Simulation summary

When C₅H₅CuIN₃O (space group #15) is calculated with r2SCAN+rVV10, the size of the O NMR quadrupolar coupling C_Q is 8.72 MHz, the highest-frequency O NQR line is 2.53 MHz, the zz component of the I electric-field-gradient tensor in its principal axis system is -27.1 ×10²¹ V/m², the asymmetry parameter of the electric field gradient at I is 0.92, the size of the I NMR quadrupolar coupling C_Q is 451 MHz and the highest-frequency I NQR line is 121 MHz.
When C₇H₁₀CuO₁₀ (space group #2) is calculated with r2SCAN+rVV10, the average QTAIM charge of Cu is 1.32 e, the average QTAIM charge of H is 0.55 e, the average QTAIM charge of C is 0.79 e and the average QTAIM charge of O is -1.24 e.
When Cs₂KCl₃ (space group #164) is calculated with r2SCAN+rVV10, the electron effective mass is 0.43 m0.
We ran r2SCAN+rVV10 on the (331) NiRhAl₂ surface (space group #225) (NSP calculation) and found that its surface energy is 2.10 J/m2.
We ran HSE06 with spin–orbit coupling on electrons in half-Heusler TaCoSn (space group F-43m) and found that its thermopower at 300 K for a doping level of 1e+18 cm⁻³ is -565 uV/K, its thermopower at 300 K for a doping level of 1e+19 cm⁻³ is -368 uV/K, its thermopower at 300 K for a doping level of 1e+20 cm⁻³ is -182 uV/K and its thermopower at 300 K for a doping level of 1e+21 cm⁻³ is -57 uV/K.
When Y₂Rh₂Ge (space group #15) is calculated with r2SCAN, the yttrium 4d density of states at the Fermi energy per eV per yttrium atom is 0.71, the rhodium 4d density of states at the Fermi energy per eV per rhodium atom is 0.44, the germanium 4s density of states at the Fermi energy per eV per germanium atom is 0.033 and the germanium 4p density of states at the Fermi energy per eV per germanium atom is 0.47.
We ran r2SCAN on Nb₂Co₃Ni₃ (space group #21) and found that its theoretical density is 9.186 g/cc, its ⟨d_NN⟩ is 2.573 Å, its lattice parameter a is 5.169 Å, its unit-cell parameter b is 7.290 Å, its unit-cell edge length c is 5.169 Å and its Co–neighbour distance averaged over the 12 closest atoms is 2.581 Å.
We ran r2SCAN on SrTiIr (space group P4/nmm) and found that its elastic shear modulus is 10.8 GPa, its elastic modulus is 29.0 GPa, its lateral contraction ratio ν is 0.34, its theoretical density is 7.02 g/cc, its B is 15.6 GPa and its universal anisotropic index is 13.
When Ru₂Co₂PtNi (space group #123) is calculated with r2SCAN+SOC, the average DOS within approximately ±0.2 eV of the Fermi level is 0.976 states/eV per atom, the maximum local spin moment is 2.126 Bohr magnetons and the maximum absolute local orbital moment is 0.089 Bohr magnetons.
We ran r2SCAN on RhZn2 (space group Pnma) and found that its absorption cross section per unit volume of a small sphere in water from 400 to 700 nm is 19 μm²/μm³ and its absorption cross section per unit volume of a small sphere in water from 700 to 1350 nm is 5.6 μm²/μm³.
We ran r2SCAN on Sc₂AlCrS₆ (space group #146) and found that its electron effective mass is 2.00 m0.
We ran r2SCAN with spin–orbit coupling on conduction-band electrons in GaAlP₂ (space group #160) and found that its maximum power factor divided by relaxation time at 600 K with a Seebeck coefficient magnitude of at least 100 μV/K is 40 ×10¹⁰ W/(m K² s).
We ran r2SCAN+rVV10 on SiS2-type beryllium dichloride and found that its vibrational free energy at 50 K is 54 meV atom⁻¹, its vibrational free energy at 100 K is 51 meV atom⁻¹, its vibrational free energy at 200 K is 36 meV atom⁻¹, its vibrational free energy at 298 K is 12 meV atom⁻¹, its vibrational free energy at 600 K is -97 meV atom⁻¹ and its vibrational free energy at 1000 K is -299 meV atom⁻¹.
When YbPuSi₂O₇ (space group #5) is calculated with r2SCAN+U, the zz component of the Si electric-field-gradient tensor in its principal axis system is 2.20 ×10²¹ V/m² and the asymmetry parameter of the electric field gradient at Si is 0.21.
We ran rVV10 on BiCdO₂Cl (space group #11) and found that its volume is 19.6 Å³ per atom. Experiment gives it a volume of 18.65 Å³/atom (293 K, diffraction).
When TaMo7 (space group I4/mmm) is calculated with PBEsol, the elastic stiffness c33 is 474.9 GPa, the elastic stiffness c44 is 100.6 GPa, the Hill-averaged Poisson ratio is 0.306, the longitudinal wave velocity of the polycrystalline aggregate is 6.169 km s⁻¹, the aggregate shear-wave velocity V_S is 3.264 km s⁻¹ and the Debye temperature from elastic constants is 434.9 K.